{"formula": "Ca5Sn3", "sg": "I4/mcm", "xc": "DFT (r2SCAN)", "volume [Å³/atom]": 32}
{"formula": "LaIrIn2", "sg": "Cmcm", "xc": "DFT-PBE", "volume [Å³/atom]": 24}
{"formula": "InBP2", "sg": "P-4m2, No. 115", "xc": "DFT-PBEsol", "volume [Å³/atom]": 18}
{"formula": "NaCrF4", "sg": "P21/c", "xc": "r²SCAN+U", "volume [Å³/atom]": 12}
{"formula": "lithium niobium oxide (Li3NbO4)", "sg": "C2, No. 5", "xc": "PBE0", "volume [Å³/atom]": 9, "measured": "Li3NbO4 (C2/m): volume 9.39 Å³/atom (20 K, diffraction)"}
{"formula": "matlockite-type BaFI", "xc": "rev-vdW-DF2", "volume [Å³/atom]": 29, "measured": "volume 28.74 Å³/atom (diffraction)"}
{"formula": "fcc Pb", "xc": "DFT-PBE", "volume [Å³/atom]": 32, "measured": "volume 30.32 Å³/atom (diffraction)"}
{"formula": "terbium iridium germanide (TbIrGe2)", "sg": "Immm, No. 71", "xc": "DFT (r2SCAN)", "volume [Å³/atom]": 19, "measured": "volume 18.68 Å³/atom (diffraction)"}
{"formula": "CdZn2Sb2", "sg": "P-3m1", "xc": "PET-OMAD-S (machine-learned potential)", "volume [Å³/atom]": 23}
{"formula": "Li4BaCd", "sg": "P-3m1", "xc": "DFT (r2SCAN)", "volume [Å³/atom]": 29}
{"formula": "potassium ruthenium oxide (KRuO3)", "sg": "R-3, No. 148", "xc": "hybrid DFT (HSE06)", "volume [Å³/atom]": 15}
{"formula": "3R-Nb2CS2", "xc": "r²SCAN+rVV10", "volume [Å³/atom]": 16, "measured": "volume 15.76 Å³/atom (diffraction)"}
{"formula": "GeH", "sg": "P-3m1, No. 164", "xc": "r²SCAN+rVV10", "volume [Å³/atom]": 17}
{"formula": "lithium nickel fluoride (Li2NiF4)", "sg": "Pbam, No. 55", "xc": "r²SCAN+U", "volume [Å³/atom]": 10}
{"formula": "hafnium titanium nitride (HfTiN2)", "sg": "P4/mmm, No. 123", "case": "1/1 superlattice", "xc": "DFT (r2SCAN)", "volume [Å³/atom]": 11}
{"formula": "sodium thallium sulfide (NaTlS2)", "sg": "R-3m, No. 166", "xc": "r²SCAN+rVV10", "volume [Å³/atom]": 22}